Simulation summary

r2SCAN run on MgAgAuGa in F-43m finished: colour CIELAB (L*) = 84, colour CIELAB (a*) = 0.00, colour CIELAB (b*) = -4, colour CIELAB (C*) = 4
r2SCAN run on niobium pentoxide in P-1 finished: electrons per atom (filled shells, Nb 4d) = 2.5, band centre from the valence band top (filled shells, Nb 4d) = -3.66 eV, electrons per atom (filled shells, O 2p) = 4.8, band centre from the valence band top (filled shells, O 2p) = -2.36 eV
vdW-DF3-opt2 run on BaAlN in P4/nmm finished: formation energy = -0.67 eV per atom
r2SCAN run on yttrium tantalate in P21/c finished: energy above hull = 21 meV/atom, cohesive energy = 7.45 eV/atom, density = 7.44 g/cm³, formation energy with spin-orbit coupling = -3.540 eV/atom [experiment: YTaO4 (M' monoclinic, P2/c): formation enthalpy = -2067 kJ/mol (powder, 298 K, oxide melt solution calorimetry with literature oxide enthalpies); YTaO4 (phase not stated): density = 7.5 g/cm³ (Nb-activated phosphor)]
r2SCAN run on In0.75Mo0.25N in P63mc, random alloy (remark: The cell didn't keep the structure that is given, since its atoms moved up to 1.2 Å from their sites, so its values are those of a distorted form) finished: formation energy = 0.00 eV per atom
r2SCAN run on La6RhPt5 in C2/m finished: plasma frequency = 4.44 eV, rms Fermi velocity = 6.20 ×10⁵ m/s, resistivity times mean free path = 16.6 ×10⁻¹⁶ Ω m², lowest plasma frequency = 4.16 eV, highest plasma frequency = 4.66 eV, resistivity times mean free path along best axis = 15.5 ×10⁻¹⁶ Ω m²
r2SCAN run on Cs2SnTeO6 in R3 finished: calculated band gap = 3.15 eV
r²SCAN+rVV10 with HSE06 band edges run on P-3m1 SnSe2(0001) on I-42d CuInS2(101) finished: valence offset (film less substrate) = -0.382 eV, conduction offset (film less substrate) = -0.301 eV
phonons alone in r²SCAN, at 300 K run on Mo2Si in I4/mcm finished: mean free path of electrons at 300 K in r2SCAN, with any correction for spin-orbit coupling = 3.1 nm, phonon-limited resistivity at 300 K = 34.52 μΩ cm
r²SCAN with HSE06 band edges run on baddeleyite-type titanium dioxide in P21/c, titanium self-interstitial (Ti_i) (remark: further charges may be stable) finished: unpaired electrons (charge +4) = 0.00, unpaired electrons (charge +3) = 1, unpaired electrons (charge +1) = 1, unpaired electrons (charge 0) = 0.00
HSE06 run on ZrTiCu, film with its surfaces parallel to the (110) planes, thickness ~9 Å, Ag replacing the outermost Cu atoms (remark: doubtful) finished: work function = 3.88 eV
r²SCAN+rVV10 run on orthorhombic SiS2(010) covered by monoclinic Bi2In4S9(100) finished: work of separation = 0.14 J/m², shortest distance across = 3.48 Å, interface dipole = 0.33 eV
r2SCAN run on Li2MnUSe4 in P2/m finished: effective density of valence states at 300 K = 1.8e+20 per cm³, distance to the next valence band of its spin = 0.28 eV, distance to the valence top of the other spin = 1.26 eV
r²SCAN+rVV10 and r²SCAN run on CdC2H3PO3·H2O in Pmn21 finished: elastic constant (C44) = 10.5 GPa, elastic constant (C55) = 6.8 GPa, elastic constant (C66) = 7.8 GPa
r²SCAN+SOC run on RbFeRu2O8 in C2/m finished: orbital moments (spins along b, Fe) = 0.032 μB, orbital moments (spins along b, Ru) = -0.047 μB
r²SCAN+rVV10 shifted to the HSE06 gap run on IrClF4 in P21 finished: calculated onset above band gap = 0.11 eV, onset of direct absorption at 10 per μm = 2.01 eV, direct absorption at 589 nm = 18 per μm, efficiency of an ideal solar cell 0.5 μm thick by direct absorption = 26.3 %
r²SCAN+rVV10 shifted to the HSE06 gap run on Tl2Cu2TiTe4 in C222 finished: refractive index at long wavelengths = 3.34, electronic permittivity = 11.2, refractive index at 589 nm = 4.76, birefringence at long wavelengths = 0.064, birefringence at 589 nm = 0.387, onset of direct absorption at 1 per μm = 1.57 eV
r²SCAN+rVV10 run on Sr2AgSb2 in C2/m finished: nearest neighbours (Ag–Sb) = 2.70 Å, nearest neighbours (Sr–Sb) = 3.31 Å
r2SCAN run on CaTaVO6 in Cm (remark: doubtful) finished: hole mass (harmonic mean over directions) = 2.165 m_e
r2SCAN run on Ca3PdIn3Sn2 in P-62m finished: nearest neighbours (Pd–In) = 2.89 Å, nearest neighbours (In–Sn) = 2.98 Å, nearest neighbours (Ca–Pd) = 3.09 Å
PET-OMat-S (machine-learned potential) run on SrHSI in P63mc, at the lattice parameters of SrHSBr finished: lowest optical phonon at the zone centre (negative if imaginary) = 22.41 cm⁻¹
r²SCAN+U run on MnO(SO4) in C2/c finished: energy above hull = 105 meV/atom, density = 3.58 g/cm³
r2SCAN run on D0a NbPt3 finished: calculated band gap = 0.00 eV
r2SCAN run on Ta3SiN4 in Pm-3m finished: absorption of a small sphere in water (400 to 700 nm) = 15 μm²/μm³, absorption of a small sphere in water (700 to 1350 nm) = 2.3 μm²/μm³
PBEsol+DMFT run on FePtNi10 in C2/m, -1.6% uniaxial strain along [010] finished: largest lasting moment of a d shell in the paramagnet = 2.764 μB, largest instantaneous moment of a d shell = 2.929 μB
r2SCAN run on Y2MgPd in P4/mmm finished: states at the Fermi level per eV per atom of its element (Y 4d) = 0.77, states at the Fermi level per eV per atom of its element (Pd 4d) = 0.15
r²SCAN+rVV10 run on monoclinic In6S7(100) covered by tetragonal PbTiO3(100), lattice match 2 finished: work of separation = 0.714 J/m², shortest distance across = 2.46 Å, interface dipole = -0.353 eV
HSE06 run on non-crystalline Al–O (40 at.% Al and 60 at.% O), tellurium substituting for aluminum (Te_Al), site-averaged (remark: this method missed its lab check; a learned potential made the glass) finished: vertical level above valence band (charge +3 to +2) = 3.22 eV, vertical level below conduction band (charge +3 to +2) = 2.24 eV, vertical level above valence band (charge +2 to +1) = 2.14 eV, vertical level below conduction band (charge +2 to +1) = 3.32 eV, vertical level above valence band (charge 0 to +1) = 1.58 eV, vertical level below conduction band (charge 0 to +1) = 3.88 eV
WC run on A15 V3Pt finished: density of states within about 0.2 eV of the Fermi level = 1.464 states/eV per atom
r²SCAN+rVV10 run on Ca2Au3In5 in Cmc21 finished: shear modulus = 23 GPa, Young's modulus = 63 GPa
r²SCAN+rVV10 run on Ca6TeSe5 in C2/m finished: energy above hull = 16 meV/atom, cohesive energy = 4.69 eV/atom, density = 3.94 g/cm³, formation energy with spin-orbit coupling = -2.250 eV/atom
revM11 run on rutile germanium dioxide, ε_[110] = +2.4%, uniaxial finished: calculated band gap = 9.51 eV [experiment: unstrained GeO2 (rutile, P42/mnm): optical gap = 5.35 eV (direct-allowed transition)]